Calculated properties

Calculations on an atomically thin sheet of Re$_{3}$Te$_{2}$Se$_{2}$Br (space group P-1) (1 layer thick) with PBE+D3(BJ) yield a cleavage energy of 0.41 J m⁻².

Calculations on fcc lithium with PBEsol yield a near-Fermi-level density of states (DOS, window half-width ≈ 0.2 eV) of 0.496 states/eV per atom, an average Fermi velocity of 7.961 10⁵ m/s, a polycrystalline shear modulus in the Voigt-Reuss-Hill approximation of 5.67 GPa, a Young's modulus (Voigt–Reuss–Hill average) of 14.93 GPa, an elastic constant C$_{11}$ of 16.15 GPa and an elastic constant C$_{12}$ of 12.43 GPa. In the lab, Li (Im-3m) shows a shear modulus of 4.24 GPa. In the lab, Li (bcc, Im-3m) shows a Young's modulus of 11.7 GPa.

With VASP (PBE+U), we obtain for the Ca center in Al$_{14}$Ga$_{22}$N$_{36}$ an E$_{t}$ − E$_{v}$ of 0.9355 eV, a base-10 logarithm of the hole capture coefficient of -6.39 cm³/s, a DLTS signal peak temperature T$_{p}$ of 417 K and a radiative electron capture coefficient of 0.178 10⁻¹³ cm³/s.

Calculations on an atomically thin sheet of Ge$_{2}$Si (space group I4/mmm) (N = 4 layers) with LDA yield a cleavage energy of 0.90 J m⁻².

Calculations on Al$_{5}$WTi$_{2}$ (space group P4/mmm) with r2SCAN yield a compression modulus of 134 GPa.

With PBEsol, harmonic, we obtain for Ni$_{4}$CaNaAs$_{4}$ (space group P4/mmm) (element: Ni) a lowest Γ-point optical phonon frequency (PBEsol, negative if imaginary) of 48 cm-1, a highest Γ-point phonon frequency without LO-TO splitting (PBEsol) of 254 cm-1, a lowest phonon frequency at cell-doubling q-points (PBEsol, negative if imaginary) of 33 cm-1, a PBEsol frequency of the most unstable phonon mode (negative, or 0 if no mode is unstable) of 0 cm-1, a PBEsol highest phonon frequency ω$_{max}$ of 254 cm-1 and an average phonon wavenumber in GGA-PBEsol of 166 cm-1.

Calculations on InBN$_{2}$ (space group P-4m2) with r2SCAN yield an atomic volume of 10.0 Å³ per atom.

Calculations on ringwoodite (magnesium orthosilicate) (ε$_{biax}$ = +1.6% in the (001) plane) with PBEsol (remark: without LO-TO splitting) yield an ω$_{max}$(Γ) of 793 cm-1. In experiments on unstrained Mg2SiO4 (Fd-3m), the highest zone-centre phonon is 834 cm⁻¹ (Raman).

With r2SCANh, we obtain for Cu$_{2}$Li$_{4}$Se$_{3}$ (space group Immm) a computed band gap E$_{g}$ of 2.12 eV.

Calculations on MgTe$_{3}$ (space group Im-3m) with r2SCAN yield a bandwidth of hyperbolic dispersion of 0.00 eV, a C* value in CIELAB colour space of 40, a L* value of 93, an a* (redness/greenness) of -4, a color coordinate b* of 40 and a lowest principal plasma energy of 8.06 eV.

Calculations on Ho3Mg3PdIn2 (space group P-62m) with r2SCAN yield an E$_{form}$ of -0.56 eV/atom.

Calculations on Fe$_{4}$Rb$_{2}$O$_{9}$ (space group R-3m) with r2SCAN yield a density of 3.67 g/cm^3, a cohesive energy of 4.46 eV/atom and a density of states at the Fermi level of 0.36 per eV per atom.